First-principles data

Calculations on MnSn2 (space group P4/mmm) with DFT-PBEsol (remark: not the ground state) yield a net magnetic moment μ of 1.01 Bohr magnetons per atom.
With r²SCAN+rVV10, we obtain for the 193Ir Mössbauer parameters of Br10IrLa6 (space group P-1) an Ir Mössbauer isomer shift with respect to iridium metal of 3.63 mm/s.
Calculations on Ni3Ti-type Pd3Zr with DFT-r2SCAN yield an atomic volume of 16.0 Å3/atom. In the lab, it shows a volume of 15.74 Å³/atom (diffraction).
With DFT-r2SCAN, we obtain for Co2TaTi (space group P4/mmm) a bulk modulus B of 188 GPa.
Calculations on Cl2LiO4Sb3 (space group Amm2) with DFT-r2SCAN yield a lowest zone-centre optic mode frequency (negative when imaginary) of 80.00 1/cm.
Calculations on B2In3Rh6Sn2 (space group P-62m) with DFT-r2SCAN yield a reflectance at 450 nm of 46 %, a reflectance at 550 nm of 49 %, a reflectance at 633 nm of 51 % and a reflectance at 650 nm of 52 %.
With DFT-r2SCAN, we obtain for Heusler Co2MnSb (space group Fm-3m) a bulk modulus B of 182 GPa.
Calculations on DyPSe4 (space group P-1) with r²SCAN+rVV10 yield a density of states effective mass of holes of 3.0 mₑ, an effective density of states at the valence band edge at 300 K of 1.3e+20 per cm³ and an energy separation between the two highest valence bands of 0.08 eV.
With DFT-r2SCAN, we obtain for Au7P10I (space group P-31m) (at 600 K) a 50% thermal conductivity accumulation frequency of 54 1/cm and a 90% thermal conductivity accumulation frequency of 236 1/cm.
With DFT-r2SCAN, we obtain for Nb2RuZn3 (space group P63/mmc) a reflectance at 450 nm of 60 %, a reflectance at 550 nm of 59 %, a reflectance at 633 nm of 59 % and a reflectance at 650 nm of 60 %.
With r²SCAN+rVV10, we obtain for OSe4Sr5 (space group I4) a phonon contribution to the Helmholtz free energy (T = 50 K) of 24 meV per atom, a phonon contribution to the Helmholtz free energy (T = 100 K) of 19 meV per atom, a phonon contribution to the Helmholtz free energy (T = 200 K) of -5 meV per atom, a phonon contribution to the Helmholtz free energy (T = 298 K) of -40 meV per atom, a phonon contribution to the Helmholtz free energy (T = 600 K) of -192 meV per atom and a phonon contribution to the Helmholtz free energy (T = 1000 K) of -452 meV per atom.
With r²SCAN+rVV10, we obtain for AgP2S6Sb (space group P-1) a P a-axis RMS displacement at 298 K of 0.103 angstrom, an rms displacement of P along the b axis at 298 K of 0.110 angstrom, a root mean square atomic displacement (P, ∥ c, 298 K) of 0.106 angstrom, a S a-axis RMS displacement at 298 K of 0.120 angstrom, an rms displacement of S along the b axis at 298 K of 0.129 angstrom and a root mean square atomic displacement (S, ∥ c, 298 K) of 0.126 angstrom.
Calculations on Pb5Sn3Se8 (space group R-3m) (on the lattice of Cd5Sn3Se8) with PET-OMat-S (machine-learned potential) (remark: without LO-TO splitting) yield a top zone-centre optical mode of 173 1/cm.
With r²SCAN shifted to the HSE06 gap, we obtain for F6GaInSi (space group P3m1) a lowest photon energy with direct absorption coefficient α_dir ≥ 1 μm⁻¹ of 5.24 eV, a calculated absorption onset energy minus bandgap of 0.01 eV, a lowest photon energy with direct absorption coefficient α_dir ≥ 10 μm⁻¹ of 5.34 eV, a direct absorption coefficient at 589 nm of 0.00 per μm and an ideal solar cell efficiency for a 0.5 μm thick absorber with direct absorption only of 0.0 %.
With HSE06+BSE, we obtain for ZnV2O6 (space group Amm2) (+1% biaxial strain in the (001) plane) an electron–hole binding energy of the lowest direct excitonic state of 1.375 eV and a lowest dipole-allowed exciton energy of 2.227 eV.
Calculations on Nb2TaTe8W (space group Imm2) with r²SCAN+rVV10 yield a size of the Nb NMR quadrupolar coupling CQ of 59.8 MHz, a highest-frequency Nb NQR line of 9.95 MHz, a main component Vzz of the EFG tensor at W of -19.5 ×10²¹ V/m² and a (Vxx − Vyy)/Vzz at the W site of 0.17.
Calculations on a neutral Ir vacancy defect in Fe6GaIr (space group R-3m) (simulation box of 32 atoms) with PBEsol+DMFT yield a max. long-lived d moment (PM state) of 2.338 μ_B and a largest instantaneous d-electron local moment of 2.655 μ_B.
With r²SCAN+rVV10, we obtain for BiZn2RhO5 (space group Cmmm) an atomic volume of 12.3 Å3/atom.
With DFT-r2SCAN, we obtain for B5NbO10 (space group P21/c) a distance between the nearest boron and oxygen atoms of 1.33 angstrom and a distance between the nearest niobium and oxygen atoms of 1.83 angstrom.
Calculations on GaScSn (space group Cmcm) with DFT-r2SCAN yield a formation energy of -0.44 eV atom⁻¹.
Calculations on CuPtSc2 (space group P4/mmm) with DFT-r2SCAN yield a hyperbolic window width of 0.00 eV and an average interband dielectric loss factor ε″ over the 800–2500 nm band of 18.
With r²SCAN+rVV10, we obtain for In7Te10 (space group R32) (calculated at 300 K) a third-order force as a percentage of the second-order force for classical thermal displacements of 20, a percent 4-phonon contribution to τ⁻¹ of heat-carrying phonons of 24 and a wave-like tunneling share of κL in percent of 16.
Calculations on NiPd4Ru (space group Amm2) with PET-OMat-S (machine-learned potential) (remark: without LO-TO splitting) yield a top zone-centre optical mode of 222 1/cm.
Calculations on NaCd4P3 (space group R-3m) with DFT-r2SCAN yield a bulk modulus B of 46 GPa.